Calculations on Y2Pt4CuSi3 in P-4m2 with DFT (r2SCAN) yield an E_form of -1.07 eV per atom.
With DFT (r2SCAN), we obtain for the (100) surface of GeSiH2Cl2 in Pmmn a surface ionization energy of 6.08 eV.
Calculations on substitutional Ge on the Si site at the PtSi(110)/Si(111) interface (1.3×10¹⁴/cm²) with hybrid DFT (HSE06) (remark: an idealized interface; the same calculation in r2SCAN failed its lab check) yield a Schottky barrier height for electrons, φBn of 0.55 eV and a barrier height for hole injection from the contact of 0.60 eV.
With r2SCAN+rVV10, we obtain for Fm-3m Co2MnSi(110) on Ia-3 Gd2O3(110) (remark: this method failed a lab check: work of separation) a W_sep of 1.56 J m⁻².
Calculations on rhombohedral LiMoN₂ in R3m with DFT (r2SCAN) (remark: the magnetic order is undecided) yield a magnetic moment per atom of 0.08 μB/atom.
With DFT (r2SCAN), we obtain for UCu4Ag in F-43m a volume per atom of 15.2 A^3/atom.
Calculations on tetragonal Rh₅GaAl₄ in P4/mmm with DFT (r2SCAN) yield a worst-axis ρ0λ of 19.2 ×10⁻¹⁶ Ω m².
Calculations on a native P interstitial (Pᵢ) in wurtzite InP (growth conditions most conducive to defect formation) with r2SCAN+rVV10 with HSE06 band edges (remark: further charges may be stable) yield an E_form at the VBM (q = +3) of 1.98 eV, an E_form at the VBM (q = +2) of 2.07 eV, an E_form at the VBM (q = +1) of 2.08 eV, an E_form at the VBM (q = 0) of 2.75 eV and an E_form at the VBM (q = -1) of 3.95 eV.
Calculations on monoclinic Rh₃PdSn₄ in Pm with DFT (r2SCAN) yield a density of states at the Fermi level with spin-orbit coupling of 0.42 per eV per atom.
With PBEsol+DMFT at 600 K with U = 6.1 eV and a fixed double counting, paramagnetic, we obtain for Fe2PdSb6 in Pnnm (u: 6.1, double counting: fixed, kelvin: 600) a PM-state E_gap (DMFT) of 0.0 eV, a DMFT mass enhancement 1/Z of 2.20, a DMFT electronic specific heat coefficient per formula unit of 34.3 mJ/(mol K²), a DMFT long-time local moment along one axis in the paramagnetic state, maximum over sites of 0.70 Bohr magnetons and a largest instantaneous local magnetic moment along one axis from DMFT of 1.77 Bohr magnetons.
Calculations on AsSe in Cmc21 (at 4.5 GPa) with r2SCAN+D3(BJ) yield a volume per atom of 20.8 A^3/atom. In experiments on AsSe (P21/c) at ambient pressure, the volume is 26.63 Å³/atom (diffraction).
Calculations on L21 TiFe₂Sn with BEEF-vdW yield a softest optical mode frequency at q = 0 (negative if unstable) of 228.3 cm⁻¹.
With r2SCAN+rVV10, we obtain for the (001) surface of SrAl4O7 in C2/c a surface energy σ of 1.59 J m⁻².
Calculations on tetragonal MgPt₂In in P4/mmm with DFT (r2SCAN) yield a shear modulus of 66.5 GPa, an elastic modulus of 175 GPa, a Poisson's ratio of 0.31, a volumetric mass density of 13.3 g/cm^3, a K of 156 GPa and an A^U of 0.28.
With r2SCAN+rVV10, we obtain for monoclinic Na₂CaP₂S₆·8H₂O (10-1) in C2/c (4 H termination above S, from the bulk band edges) a surface ionization energy of 5.70 eV.
With r2SCAN+U, we obtain for double perovskite Tb₂NiMnO₆ a Ni-site Vzz of -1.60 ×10²¹ V/m², a (Vxx − Vyy)/Vzz at the Ni site of 0.60, a Ni quadrupolar coupling constant CQ (absolute value) of 6.28 MHz, a maximum nickel nuclear quadrupole resonance (NQR) frequency of 3.32 MHz, a Mn-site Vzz of 1.24 ×10²¹ V/m² and a (Vxx − Vyy)/Vzz at the Mn site of 0.51.
With DFT (r2SCAN), we obtain for L21 MnCo₂Al (biaxially strained by -1.2% in the (111) plane) a length of lattice vector a of 5.626 Å, a volumetric mass density of 7.455 g/cm^3, a nearest-neighbor distance averaged over all atoms of 2.427 Å, a shortest Al–neighbor distance in the first coordination shell of 2.427 Å, a distance from aluminum to the furthest atom in its first coordination sphere of 2.463 Å and an εzz (z normal to the (111) plane) of 0.499 %. Experimentally, unstrained MnCo2Al (Fm-3m) has a = 5.756 Å (bulk).
Calculations on orthorhombic TlCuAmSe₃ in Cmcm with r2SCAN+rVV10 yield a ⟨V_Bader⟩(Tl) of 28.9 Å³, a ⟨V_Bader⟩(Cu) of 14.0 Å³, a ⟨V_Bader⟩(Am) of 19.8 Å³ and a ⟨V_Bader⟩(Se) of 30.3 Å³.
Calculations on orthorhombic ScBeB₂ in Cmcm with DFT (r2SCAN) yield an E_form of -0.64 eV per atom.
With PBEsol+DMFT, we obtain for L12 CrPt₃ in Pm-3m a maximum PM-phase persistent d-shell moment of 3.506 Bohr magnetons and a largest instantaneous d-shell moment m_inst of 3.754 Bohr magnetons.
Calculations on monoclinic Ni₈AlB₂ in C2/m with DFT (r2SCAN) yield an imaginary part of the dielectric constant due to interband transitions at 3 eV of 9.5 and an imaginary part of the dielectric constant due to interband transitions at 5 eV of 8.0.
Calculations on Mg2CoB6 in Pbam with DFT (r2SCAN) yield an E_form of -0.24 eV per atom.
With DFT (r2SCAN), we obtain for triclinic Lu₄Zr₃O₁₂ in P1 (remark: signs depend on the cell's orientation) a piezoelectric charge coefficient d31 of 0.8 pC/N, a piezoelectric charge coefficient d32 of -0.6 pC/N, a piezoelectric charge coefficient d33 of -1.2 pC/N, a piezoelectric charge coefficient d34 of 0.9 pC/N, a piezoelectric charge coefficient d35 of 0.1 pC/N and a piezoelectric charge coefficient d36 of -0.2 pC/N.
With r2SCAN+rVV10, we obtain for AgCuGa2Te2Se2 in C2 (at 300 K) a third-order anharmonic force in classically sampled thermal configurations as a percent of the harmonic force of 22, a 4ph percentage of the scattering rate of heat-carrying modes of 20 and a percent of lattice heat conduction due to interband phonon tunneling of 5.